Computed values

r2SCAN+rVV10 gives Sc₂I₃ [C2/m] a calculated minimum direct band gap of 0.81 eV and a calculated band-gap energy (incl. SOC) of 0.50 eV.

HSE06 gives CaB2O4 [P63] a calculated minimum direct band gap of 7.83 eV and a calculated band-gap energy (incl. SOC) of 7.83 eV.

In the lab, Ta2O5 (Amm2) shows a band gap of 4.0 eV (powder, diffuse reflectance). In the lab, Ta2O5 (phase not stated) shows a band gap of 4.0 eV. HSE06 predicts that Ta₂O₅ [Pmmn] has a calculated minimum direct band gap of 4.52 eV and a calculated band-gap energy (incl. SOC) of 3.85 eV.

HSE06 gives C₁₂H₉Cl₅FeN₃P₃ [P2₁/m] a calculated minimum direct band gap of 3.69 eV and a calculated band-gap energy (incl. SOC) of 3.67 eV.

r2SCAN gives TiBa₄N₄ [P1̄] a calculated minimum direct band gap of 1.16 eV.

HSE06 predicts that C₄H₁₀TeS₂Br₄ [P1] has a calculated minimum direct band gap of 2.99 eV, a calculated band-gap energy (incl. SOC) of 2.64 eV and a calculated lowest direct energy gap with spin–orbit effects of 2.74 eV.

HSE06 predicts that Tl₂KBSe₃ [P2₁/m] has a calculated minimum direct band gap of 1.53 eV, a calculated band-gap energy (incl. SOC) of 1.30 eV and a calculated lowest direct energy gap with spin–orbit effects of 1.30 eV.

HSE06 gives AlSCl [Pca21] a calculated minimum direct band gap of 5.75 eV and a calculated band-gap energy (incl. SOC) of 5.63 eV.